{"formula": "tetragonal Ba₂Bi", "sg": "P4/nmm", "xc": "r2SCAN+rVV10", "electrons per atom (filled shells, Ba 5p)": 6.0, "band centre from the valence band top (filled shells, Ba 5p) [eV]": -14.29, "electrons per atom (filled shells, Bi 6s)": 1.9, "band centre from the valence band top (filled shells, Bi 6s) [eV]": -10.14, "electrons per atom (filled shells, Bi 6p)": 4.9, "band centre from the valence band top (filled shells, Bi 6p) [eV]": -1.69}
{"formula": "rhombohedral Co₃BeSi₄", "sg": "R3̄m", "xc": "isotropic Eliashberg theory in r2SCAN", "superconducting temperature by isotropic Eliashberg theory in r2SCAN [K]": 0.3}
{"formula": "tetragonal Y₂FeGa", "sg": "P4/mmm", "xc": "r²SCAN", "resistivity times mean free path along worst axis [×10⁻¹⁶ Ω m²]": 51.2}
{"formula": "tetragonal lead diselenide", "sg": "I4/mcm", "xc": "vdW-DF3-opt2", "lowest optical phonon at the zone centre (negative if imaginary) [cm⁻¹]": -37.82}
{"formula": "tetragonal Y₄In₂N", "sg": "I4/mmm", "xc": "r2SCAN+rVV10", "bulk modulus [GPa]": 73}
{"formula": "cubic elemental rhodium", "sg": "Fm3̄m", "case": "-2% biaxial strain in the (110) plane", "xc": "r²SCAN", "volume [Å³/atom]": 13.4, "experiment": "unstrained Rh (Fm-3m): volume = 13.75 Å³/atom (diffraction)"}
{"formula": "orthorhombic Pb₃ZrTi₂O₉", "sg": "Pmm2", "case": "titanium vacancy (VTi), in the growth that favours it most", "xc": "r2SCAN with HSE06 band edges", "formation energy with Fermi level in mid gap [eV]": 0.08}
{"formula": "tetragonal Ti₂Fe", "sg": "I4/mmm", "case": "+1% biaxial strain in the (110) plane", "xc": "r²SCAN", "density of states within about 0.2 eV of the Fermi level [states/eV per atom]": 1.087, "mean Fermi velocity [10⁵ m/s]": 2.577, "energy relative to the unstrained cell [meV/atom]": 1.574, "mean in-plane stress, positive in tension [GPa]": 2.206}
{"formula": "tetragonal ZrSnO₄", "sg": "I4̄m2", "xc": "rigid-ion Morse (force field)", "volume [Å³/atom]": 13.8}
{"formula": "rhombohedral Li₂ScO₆Cl", "sg": "R3̄", "xc": "PBEsol", "remark": "doubtful", "hole mass (harmonic mean over directions) [m_e]": 2.178}
{"formula": "cubic MnCr₂Se₂S₂", "sg": "F4̄3m", "case": "at 300 K", "xc": "r²SCAN", "cubic forces at classical thermal displacements percent of harmonic": 17, "four phonon percent of heat carrying phonons scattering": 4, "tunnelling percent of conductivity": 2}
{"formula": "hexagonal Sc₅Bi₃S", "sg": "P6₃/mcm", "xc": "r²SCAN", "bulk modulus [GPa]": 75}